Formula	Symmetry	Case	Method	Remark	V/N [Å^3/atom]	experimental value
La2OsAgC	P4/mmm	-	DFT (r2SCAN)	-	22.5	-
HfZrTi2Pd4Cu4Al4	I-42m	-	DFT (r2SCAN)	-	15.0	-
W$_{3}$Cu	Immm	-	PET-OMat-S (machine-learned potential)	-	15.3	-
LiZrCoSi	P4/nmm	-	DFT (r2SCAN)	-	13.6	-
SrZn$_{3}$Sb$_{3}$	P6$_{3}$/m	-	r2SCAN+rVV10	-	29.8	-
SrSiO3	P-1	-	DFT (r2SCAN)	-	14.2	SrSiO3 (C2/c): volume = 14.92 Å³/atom (293 K, diffraction)
La10Ag8ZnPt	I4/mmm	-	DFT (r2SCAN)	-	27.3	-
AgAuS$_{2}$	C2/m	uniaxially strained by +1% along [100]	DFT (LDA)	-	18.5	-
AgMgF$_{6}$	P$\bar{1}$	-	DFT (r2SCAN)	-	12.4	-
MgHgS$_{2}$	P3m1	-	PET-OMAD-S (machine-learned potential)	-	23.9	-
CoPt$_{2}$Sn	P4/mmm	-	DFT (LDA)	not the ground state	14.6	-
LaMnRuSi2	I-4m2	-	DFT (r2SCAN)	-	17.8	-